Calculated properties

Ba₂Ag₃In₆ (No. 157), neutral vacant In site (4-fold site), 33-site supercell by r2SCAN => N(E) within ~0.4 eV of EF 0.496 states/eV per atom
Zr₃Cu₄Si₂ (No. 189) by r2SCAN => relative increase in electrical resistivity with temperature at room temperature 0.37 % per K, electrical resistivity at 77 K 10 micro-ohm cm, 300 K resistivity of a 8 nm line along the most conductive of the three axes 92 micro-ohm cm, current-weighted MFP at room temperature 4.9 nm, τ_Drude (300 K) 14 fs, κel at room temperature from the Wiedemann–Franz relation 9.7 W/(m K)
As₂Se₃ (arsenic(III) selenide) (No. 166), p-type conduction by HSE06+SOC => S (900 K, doping 1e+18 cm⁻³) 169 μV/K, S (900 K, doping 1e+19 cm⁻³) 490 μV/K, S (900 K, doping 1e+20 cm⁻³) 313 μV/K, S (900 K, doping 1e+21 cm⁻³) 134 μV/K
Ni₈Ge₂B₃ (No. 59) by r2SCAN => atomic volume 10 Å³/atom; vs observed: volume 10.26 Å³/atom (diffraction)
enargite-type copper selenophosphate by r²SCAN+SOC (remark: The undoped crystal's own electrons and holes change the coefficient by 10 μV/K or more up to 10¹⁹ per cm³ at 600 K and up to 10²⁰ at 900 K, and the second set's often at heavier doping and lower temperature too. Those values, of which some even have their sign reversed, hang on the gap, and on giving electrons and holes the same relaxation time. r2SCAN usually makes a gap too narrow. HSE06 gives these bands a gap of 1.02 eV) => thermopower S (undoped, a direction, 300 K) -250 μV/K, thermopower S (undoped, a direction, 600 K) -183 μV/K, thermopower S (undoped, a direction, 900 K) -157 μV/K, b-axis Seebeck coefficient αb (undoped, T = 300 K) -478 μV/K, b-axis Seebeck coefficient αb (undoped, T = 600 K) -189 μV/K, b-axis Seebeck coefficient αb (undoped, T = 900 K) -53 μV/K
Ca₃Ir₃Zn (No. 63) by r2SCAN => CIE L* 76, a* coordinate in CIELAB color space -2, b* 4, C*ab 4
AgGaOS (P21/c) by r²SCAN+SOC (remark: The undoped crystal's own electrons and holes change the coefficient by 10 μV/K or more up to 10¹⁸ per cm³ at 900 K, and the second set's often at heavier doping and lower temperature too. Those values hang on the gap, and on giving electrons and holes the same relaxation time. r2SCAN usually makes a gap too narrow. HSE06 gives these bands a gap of 1.91 eV) => S_undoped(900 K) -475 μV/K
Mg₂Pd₃Sb (No. 164) by HSE06 (remark: doubtful: it includes the strain energy of another functional's geometry) => ΔEf -0.8 eV/atom
Ag(NH₃)Br (No. 11) by r²SCAN and r²SCAN+rVV10 => highest LO frequency of the IR-active modes 3503 cm^-1
LiMg11HgAu5Al6O24 (P2/m) by r²SCAN+rVV10 => net spin moment 0.0 Bohr magnetons per atom
Na₃Zn₂PdO₆ (No. 12) by r2SCAN => bare plasma frequency ωpl 1.39 eV, vF,rms 1.11 ×10⁵ m/s, electrical resistivity times electron MFP 29.8 ×10⁻¹⁶ Ω m², ħω_p,min 0.99 eV, maximum plasma frequency 1.59 eV, resistivity scaling figure of merit ρλ for the best axis 23.5 ×10⁻¹⁶ Ω m²
Ni₁₅AlSn₄ (No. 123) by r2SCAN => density of electronic states at εF 0.52 per eV per atom
Mg2CdZnTe4 (Pmm2), +1.12% shear strain between [010] and [100] by r2SCAN => lowest zone-center optical phonon frequency (negative if imaginary) 36.74 cm^-1, average high-frequency dielectric constant 6.175, orientationally averaged refractive index in the long-wavelength limit 2.485
Mn2TiS4 (C2/m), at 300 K by r2SCAN => lattice thermal conductivity along the a axis 2.2 W/(m K), κL,b 3.4 W/(m K), κ_lat (c axis) 2.1 W/(m K)
Pnma IrSi(101) on Pmc21 AlInN2(010) [wurtzite (10-10)] by r²SCAN+rVV10 (remark: this method failed a lab check: work of separation) => W_sep 2.40 J m-2
Sn2Se3 (Cc), at 300 K by r²SCAN+rVV10 => median vg (heat carriers, lowest-κ direction) 0.91 km s⁻¹, κ-weighted median phonon lifetime for transport along the least conductive direction 7.6 ps
ZrPd5In4 (P4/mmm) by r2SCAN => imaginary part of the interband dielectric function at 0.5 eV 62, imaginary part of the interband dielectric function at 0.75 eV 47, imaginary part of the interband dielectric function at 1 eV 35, imaginary part of the interband dielectric function at 1.25 eV 23, imaginary part of the interband dielectric function at 1.5 eV 19, imaginary part of the interband dielectric function at 2 eV 10
C₈H₂₆O₄Pt₂ (No. 2) by r²SCAN+rVV10 => E_hull 181 meV atom⁻¹, E_coh per atom 3.94 eV/atom, ρ_calc 2.96 g/cc, E_form (SOC) -0.284 eV/atom
C₁₀H₆N₆O₃ (No. 2) by r²SCAN+rVV10 shifted to the HSE06 gap => long-wavelength index of refraction 1.86, electronic contribution to the dielectric constant 3.48, optical constant n at 589 nm 1.94, birefringence Δn at long wavelengths 0.592, birefringence value (Δn) at λ = 589 nm 0.687, Abbe no. 14
EuAcS₂ (No. 123), Eu-151 Moessbauer spectrometry by r²SCAN+rVV10 => δIS (Eu, rel. to EuF₃) -11.7 mm/s, nuclear quadrupole coupling constant of europium 1.61 mm/s, EFG tensor eigenvalue Vzz for Eu 1.28 ×10²¹ V/m², ηQ(Eu) 0.06
BaGaGeF (No. 129) by HSE06 (remark: doubtful: it includes the strain energy of another functional's geometry) => ΔEf -1.8 eV/atom
TlBr₂ (No. 88) by r2SCAN => r²SCAN energy gap without spin-orbit interaction 1.78 eV
Ba₇B₄S₁₃ (001) surface (No. 15), outermost layer half a layer of S, subsurface S, from the bulk band edges by HSE06 => surface electron affinity χ 2.5 eV
CuAu₃Sb₄P₈F₄₈ (No. 1) by HSE06+D3 => ΔEf -2.3 eV/atom
Cs₃RbH₄ (No. 139) by r²SCAN+rVV10 shifted to the HSE06 gap => long-wavelength index of refraction 1.68, electronic contribution to the dielectric constant 2.83, optical constant n at 589 nm 1.74, birefringence Δn at long wavelengths 0.002, birefringence value (Δn) at λ = 589 nm 0.001, Abbe no. 14
Bi₃SbS₆ (No. 26) by r²SCAN+rVV10 => modulus of rigidity 16 GPa, elastic modulus 43 GPa
1T-niobium(IV) selenide by G0W0 from r²SCAN => G0W0 electron lifetime at 2 eV 2.3 fs, λ_IMFP of electrons at an energy of 2 eV (G0W0) 0.7 nm, λ_IMFP of electrons at an energy of 5 eV (G0W0) 0.7 nm, G0W0 quasiparticle lifetime of holes 2 eV below the Fermi level 6.5 fs, hole IMFP at 2 eV (G0W0) 3.9 nm
BaCo₂Si₂ (No. 139) by HSE06 => N(E) within ~0.2 eV of EF 0.198 states/eV per atom
Cs2KInBi2 (Ibam) by HSE06 => computed VBM–CBM gap 0.8 eV
Ca₂ScRh₄As₃ (No. 115) by r2SCAN => Ca 3d contribution to N(EF) in states per eV per Ca atom 0.27, Sc 3d contribution to N(EF) in states per eV per Sc atom 0.45, Rh 4d contribution to N(EF) in states per eV per Rh atom 0.42, As 4s contribution to N(EF) in states per eV per As atom 0.037, As 4p contribution to N(EF) in states per eV per As atom 0.33
RbGaH₂AsO₄F₃ (No. 15) by r2SCAN => pressure derivative of the band gap 60.6 meV/GPa, computed slope of Eg versus the natural logarithm of volume -1.73 eV, computed rate of change of the minimum vertical gap with the natural logarithm of volume -1.83 eV, bulk modulus of elasticity 28.5 GPa
Sc4Co (I41/amd) by r2SCAN => absolute value of the nuclear quadrupole coupling constant of cobalt 151 MHz, position of the highest-frequency peak in the cobalt NQR spectrum 32.3 MHz